Q: What does DFT (PBE) give for Pd₃Ga₂ (space group Pnma, #62)?
A: The net magnetic moment is 0.0 μB per atom.

Experimentally, unstrained KCuZrS3 (Cmcm) has a band gap of 1.4 eV (powder, diffuse reflectance).
Task: estimate the RPBE result for KCuZrS₃ (space group Cmcm, #63) (+2% equibiaxial strain in (100)).
Answer: calculated band gap 0.6 eV

Q: What does DFT (PBEsol) give for Li2Ca2(CO3)3 (space group R3)?
A: The net magnetic moment is 0.0 μB per atom.

In the lab, Hf2S (P63/mmc) shows a density of 11 g/cm³ (x-ray).
Task: estimate the DFT (r2SCAN) result for Hf2S (space group P63/mmc).
Answer: density 11.26 g/cm³, energy above competing phases 119 meV/atom, cohesive energy 6.28 eV/atom and states at Fermi level 0.80 per eV per atom

Task: estimate the a calculation of effective masses (r2SCAN on HSE06's structure, without spin-orbit coupling) result for NaBeP (space group P4/nmm, #129).
Answer: hole mass in the lightest direction 0.29 mₑ, hole mass in the heaviest direction 6.04 mₑ, holes' distance to the next band at their edge 0.00 eV, electrons' least distance to the next band, among the states near their edge 0.33 eV, holes' least distance to the next band, among the states near their edge 0.00 eV and mean mass of the heavier carrier in r2SCAN 0.47 mₑ

Q: What does r2SCAN+rVV10 give for BaSnGeF (space group P4/nmm, #129)?
A: The volume is 24 Å³ per atom.

Q: What does G₀W₀@r2SCAN give for PbLaO2Br (space group Cmcm)?
A: The calculated band gap by G0W0 is 4.38 eV.

Q: What does PBE+rVV10L give for KNaMgF₄ (space group I4mm, #107) (-3.6% equibiaxial strain in (001)) (remark: doubtful)?
A: The hole mass (harmonic mean over directions) is 3.760 m_e.

Q: What does DFT (PBE) give for Lu₂RuZn (space group Fm3̄m, #225)?
A: The volume is 20 Å³ per atom.

Task: estimate the DFT (PBE) result for a (100)-oriented surface of YNi₂B₂C (yttrium nickel borocarbide) (space group I4/mmm, #139) (5.3 Å thin film).
Answer: work function 4.0 eV

Q: What does PBE+U give for Ca₂Mn₂SiO₇ (space group P2₁, #4)?
A: The formation energy is -2.8 eV per atom.

Task: estimate the PET-OMAD-S (machine-learned potential) result for InBN2 (space group P-4m2).
Answer: elastic constant C44 127.2 GPa, Poisson's ratio (Hill average) 0.268, longitudinal speed of sound in a polycrystal 7.588 km/s, transverse speed of sound in a polycrystal 4.272 km/s and elastic Debye temperature 658.3 K

Q: What does r2SCAN+rVV10 give for CsHgScI₆ (space group F4̄3m, #216)?
A: The hole mass in the heaviest direction is 1.21 mₑ, the holes' distance to the next band at their edge is 0.00 eV, the electrons' least distance to the next band, among the states near their edge is 1.79 eV and the holes' least distance to the next band, among the states near their edge is 0.00 eV.

Task: estimate the DFT (r2SCAN) result for AuReO4 (space group Cmcm).
Answer: Fröhlich coupling α of the electrons 1.47, binding of the electrons' large polaron 81.1 meV, Fröhlich coupling α of the holes 1.06 and binding of the holes' large polaron 58.8 meV

Q: What does r2SCAN+rVV10 give for K₂ReI₆ (potassium hexaiodorhenate(IV)) (space group P4/mnc, #128)?
A: The density is 4.95 g/cm³, the energy above competing phases is 7 meV/atom and the cohesive energy is 2.85 eV/atom.

In experiments on MgO (Fm-3m), the volume is 9.35 Å³/atom (300 K, diffraction).
Q: What does DFT (PBEsol) give for MgO (magnesia)?
A: The volume is 9 Å³ per atom.

Q: What does RPBE give for AlB2-type titanium diboride (-1.5% equibiaxial strain in (0001))?
A: The density of states within about 0.2 eV of the Fermi level is 0.131 states/eV per atom, the Drude plasma energy (mean over directions) is 3.726 eV, the Drude plasma energy (in the basal plane) is 3.810 eV, the Drude plasma energy (along c) is 3.552 eV, the resistivity times mean free path, ρλ (mean over directions) is 22.43 10⁻¹⁶ Ω m² and the resistivity times mean free path, ρλ (in the basal plane) is 20.81 10⁻¹⁶ Ω m².

Task: estimate the DFT (r2SCAN) result for KBCH₆ (space group R3m, #160).
Answer: net magnetic moment 0.0 μB per atom

Q: What does DFT (PBE) give for beta-manganese(II) sulfide (space group F4̄3m, #216)?
A: The shear modulus is 17 GPa and the Young's modulus is 45 GPa.

Task: estimate the PBEsol with the coupling to phonons result for NaAuIn₂ (space group Cmcm, #63).
Answer: Sommerfeld coefficient γ 4.39 mJ/(mol K²)

Task: estimate the r2SCAN+rVV10 result for Au₂SO₄ (gold(I) sulfate) (space group I4₁/a, #88).
Answer: density 8.06 g/cm³, energy above competing phases 86 meV/atom and cohesive energy 3.88 eV/atom

Task: estimate the DFT (r2SCAN) result for Tl₄Al₃Ge₃O₁₂I (space group P4̄3n, #218).
Answer: net magnetic moment 0.0 μB per atom

Q: What does PET-OMat-S (machine-learned potential) give for TiSiC₂ (space group P4̄m2, #115) (-1% equibiaxial strain in (110))?
A: The energy relative to the unstrained cell is 1.229 meV/atom and the mean in-plane stress, positive in tension is -1.824 GPa.

Q: What does DFT (r2SCAN) give for Ba₂OBr₂ (space group Ibam, #72)?
A: The net magnetic moment is 0.0 μB per atom.